B2 ScRu [Pm-3m, cubic], +0.5% biaxial strain in the (001) plane / LDA / DOS within ~0.2 eV of E<sub>F</sub>: 0.870 states/eV per atom / mean magnitude of the group velocity on the Fermi surface: 5.432 10⁵ m/s / ħω_p (directional average): 7.625 eV / ω<sub>p</sub> (basal plane): 7.604 eV / Drude plasma energy ħω_p along the c axis: 7.668 eV / direction-averaged ρλ: 6.202 10⁻¹⁶ Ω m²
titanium hydride TiH<sub>2</sub> [P4<sub>2</sub>/mnm, tetragonal] / PET-OMat-S (machine-learned potential) (remark: doubtful: it relaxed to a cell whose proportions differ from the given one's by over 8%) / ΔH<sub>f</sub>: -0.28 eV per atom [measured: TiH2 (phase not stated): formation enthalpy -144 kJ/mol (from standard enthalpy of decomposition to metal and H2)]
MnAlBO<sub>4</sub> [Pnma, orthorhombic] / r2SCAN+U / calculated density: 4.00 g/cm^3 / formation energy with respect to competing phases: -1 meV/atom
GaGeI<sub>3</sub>Br<sub>2</sub> [P-1, triclinic], no spin / r2SCAN+D4 / ΔH<sub>f</sub>: -0.57 eV per atom
Rb<sub>4</sub>CdV<sub>5</sub>O<sub>15</sub>Cl [P4, tetragonal] / r²SCAN / average volume per atom: 17.9 Å3/atom [measured: volume 17.76 Å³/atom (diffraction)]
strontium magnesium copper phosphide Sr<sub>3</sub>Mg<sub>2</sub>Cu<sub>2</sub>P<sub>4</sub> [P-3m1, trigonal] / r²SCAN / ΔH<sub>f</sub>: -1.04 eV per atom
cesium sodium antimonide CsNa<sub>2</sub>Sb [Fm-3m, cubic] / r²SCAN / calculated density: 3.81 g/cm^3 / formation energy with respect to competing phases: 53 meV/atom / crystal binding energy relative to isolated atoms: 1.86 eV per atom
tantalum nickel phosphide Ta<sub>3</sub>Ni<sub>5</sub>P<sub>4</sub> [Pm, monoclinic] / r2SCAN, from the Fermi surface / mean plasma frequency: 2.37 eV
strontium manganese oxide Sr<sub>4</sub>Mn<sub>3</sub>O<sub>10</sub> [Cmce, orthorhombic] / r2SCAN+U / average volume per atom: 12.6 Å3/atom [measured: volume 12.58 Å³/atom (293 K, diffraction)]
Bi<sub>2</sub>SiO<sub>5</sub> [Cmcm, orthorhombic] / r²SCAN / hole effective mass in the heaviest direction: 4.86 m_e / separation ΔE between the top valence band and the next lower band at the hole band edge: 0.65 eV / closest approach in energy of the next band to the lowest conduction band in the vicinity of the CBM: 0.93 eV / closest approach in energy of the top valence band to the next lower band around the VBM: 0.38 eV
TaSe2 [P63/mmc] / PBE+D3(BJ) / cell parameter a: 3.422 Å / lattice parameter c: 12.68 Å [measured: a = 3.437 Å (2H)]
AlBPSb [P3m1, trigonal] / PBEsol / v<sub>t</sub> (polycrystal): 3.780 km/s / Debye temperature from elastic wave velocities: 465.1 K